Calculated properties

formula & symmetry & system & functional & remark & result & measured \\
\hline
NiCu4 & I4/m & biaxially strained by +2.4% in the (001) plane, cell otherwise fixed & HSE06 hybrid DFT & - & electronic density of states near the Fermi level (within about 0.2 eV) 0.298 states/eV per atom; elastic strain energy 11.80 meV/atom; mean in-plane stress (negative in compression) 6.424 GPa & - \\
Ag2HfF6 & P-62m & - & HSE06 hybrid DFT & - & computed band gap Eg 4.57 eV & - \\
KRhSe2 & P-3m1 & (10-10) surface, 9.9 Å film & TASK & - & surface electron affinity χ 3.08 eV & - \\
InNbB2O6 & Pmn21 & p-type transport & HSE06 with spin–orbit coupling & - & maximum PF/τ at 300 K 6.8 ×10¹⁰ W/(m K² s); maximum PF/τ at 600 K 16 ×10¹⁰ W/(m K² s); maximum PF/τ at 900 K 22 ×10¹⁰ W/(m K² s) & - \\
Co5Si & Pmmn & (102) slab, Co5Si termination above Co5Si & r2SCAN meta-GGA & - & γ_surf 2.00 J/m² & - \\
Na3Li3TePo2 & Imm2 & - & r2SCAN meta-GGA & - & average high-frequency dielectric constant 4.606; zero-frequency electronic refractive index (directional average) 2.146 & - \\
Ba2Ni5Zn12 & R-3m & - & r2SCAN meta-GGA & - & interband contribution to ε2 at 0.5 eV 94; interband contribution to ε2 at 0.75 eV 52; interband contribution to ε2 at 1 eV 33; interband contribution to ε2 at 1.25 eV 27; interband contribution to ε2 at 1.5 eV 21; interband contribution to ε2 at 2 eV 19 & - \\
CsVO3 & Pbcm & - & BLYP & it relaxed far from the starting structure & lattice parameter along the a axis 6.185 angstrom; b 14.064 angstrom; cell parameter along the c axis 5.751 angstrom & a = 5.393, b = 12.249, c = 5.786 Å (diffraction, on the paper's own axes) \\
C11H17N3O3 & Pc & - & r2SCAN+rVV10 & - & electron effective mass m* 7.70 m₀ & - \\
alpha-quartz SiO2 & P3221 & N on O's site next to interstitial Na & HSE06 hybrid DFT & - & E_bind (energy released on pairing) for Fermi level at the valence band maximum -1.13 eV; E_bind (energy released on pairing) for Fermi level in the middle of the gap 1.38 eV; E_bind (energy released on pairing) for neutral pair from neutral constituents 5.03 eV & - \\
Al0.8125Ga0.1875Sb/Al0.1875Ga0.8125Sb on GaSb(001) & - & - & HSE06 with spin–orbit coupling & - & conduction band offset of Al0.1875Ga0.8125Sb with respect to Al0.8125Ga0.1875Sb -0.293 eV; valence band offset of Al0.8125Ga0.1875Sb with respect to Al0.1875Ga0.8125Sb -0.279 eV; computed band gap Eg of Al0.8125Ga0.1875Sb 1.371 eV; computed band gap Eg of Al0.1875Ga0.8125Sb 0.800 eV & - \\
ZrRh3B & Pm-3m & - & r2SCAN meta-GGA & - & interband contribution to ε2 at 0.5 eV 8.9; interband contribution to ε2 at 0.75 eV 17; interband contribution to ε2 at 1 eV 27; interband contribution to ε2 at 1.25 eV 42; interband contribution to ε2 at 1.5 eV 33; interband contribution to ε2 at 2 eV 16 & - \\
La8GaSb5 & I-4 & - & r2SCAN+rVV10 & - & La-5d N(EF) per eV per La atom 1.47; La-4f N(EF) per eV per La atom 0.13; Ga-4s N(EF) per eV per Ga atom 0.012; Ga-4p N(EF) per eV per Ga atom 0.45; Sb-5s N(EF) per eV per Sb atom 0.010; Sb-5p N(EF) per eV per Sb atom 0.13 & - \\
K4Sr4AsPBi2 & I4mm & - & MACE-MPA-0+D3(BJ) (machine-learned potential) & without LO-TO splitting & highest-frequency Γ mode without LO–TO splitting 189 cm^-1 & - \\
LiSrAl3N4 & P-1 & p-type transport & HSE06 with spin–orbit coupling & - & thermopower at 900 K for a doping level of 1e+18 cm⁻³ 706 μV K⁻¹; thermopower at 900 K for a doping level of 1e+19 cm⁻³ 508 μV K⁻¹; thermopower at 900 K for a doping level of 1e+20 cm⁻³ 311 μV K⁻¹; thermopower at 900 K for a doping level of 1e+21 cm⁻³ 130 μV K⁻¹ & - \\
Mg2HgS3 & Fdd2 & Li on the Hg site (Li_Hg), in the growth regime where the defect forms most readily & r2SCAN with HSE06 band edges & - & midgap formation energy 0.36 eV & - \\
Ba2HgSbP & P21/m & - & r2SCAN+rVV10 & - & heat of formation -1.02 eV per atom & - \\
Y2FeCoGe4 & C2 & (001) biaxial strain, ε = +1.5% & DFT (PBEsol) & - & volume 17.5 A^3/atom & - \\
Sr2BeUS5 & Cmc21 & - & r2SCAN meta-GGA & - & electron effective mass along [100] 4.0 m₀ & - \\
urusovite (CuAlO(AsO4)) & - & - & r2SCAN meta-GGA & - & averaged Cu self-IFC 209 N/m; averaged Al self-IFC 446 N/m; averaged As self-IFC 794 N/m; averaged O self-IFC 299 N/m & - \\
Ba2CaIrO6 & Fm-3m & - & r2SCAN meta-GGA & - & elastic tensor component C11 245 GPa; elastic tensor component C12 60.2 GPa; elastic tensor component C44 54.2 GPa & - \\
C6H17Cl2N3O5Pt & P-1 & - & r2SCAN+rVV10 shifted to the HSE06 gap & - & 589 nm refractive index along an indicatrix axis inclined at 34° to b 1.71; refractive index (589 nm, 27° from c) 1.77; refractive index n at 26° from [100] (λ = 589 nm) 1.81 & - \\
Zr2Ni2Au & P4/mbm & - & r2SCAN meta-GGA & - & DOS(EF) (with SOC) 0.53 per eV per atom & - \\
C6H8Ag2N4O6S & P-1 & (11-1) slab, H (out of HO2) termination above CNO, 2 H, 2 O (out of HO2) and AgH, from the bulk band edges & r2SCAN+rVV10 & - & surface ionization energy 5.99 eV & - \\
TbPdBi & F-43m & - & HSE06 hybrid DFT & 4f levels left out & computed direct band gap 0.44 eV & - \\
Be6PdPtTe8 & Pmm2 & - & r2SCAN+rVV10 & - & heat of formation -0.40 eV per atom & - \\
ScZr2Bi & I-4 & - & r2SCAN+rVV10 & - & average surface energy γ_avg of the Wulff particle 1.346 J/m²; fractional area of the dominant set of symmetry-equivalent faces on the Wulff polyhedron 36 %; Wulff shape flatness 1; degree of elongation of the equilibrium particle shape 1.06; Wulff shape sphericity Ψ 0.95; formation energy at a particle size of 5 nm -0.148 eV per atom & - \\
K6HgBr8 & R-3 & - & r2SCAN+rVV10 & - & convex hull distance ΔE_hull 40 meV/atom; cohesive energy 2.87 eV per atom; density ρ 3.57 g/cc; formation energy with SOC -1.659 eV per atom & - \\
Ta6TiVCo4 & Amm2 & - & PET-OMat-S (machine-learned potential) & - & heat of formation -0.21 eV per atom & - \\
ordered Mg0.8Hg0.2S & C2/m & (113) slab & r2SCAN+rVV10 & - & γ_surf 0.55 J/m² & - \\
Ti4AuAlC2 & P-6m2 & - & r2SCAN meta-GGA & - & lightness (L*) 74; color coordinate a* -2; CIE 1976 b* coordinate 0.00; colour coordinate C* (CIELAB) 2 & - \\
CaBi2O4 & R-3m & - & HSE06 hybrid DFT & - & computed band gap Eg 3.21 eV & - \\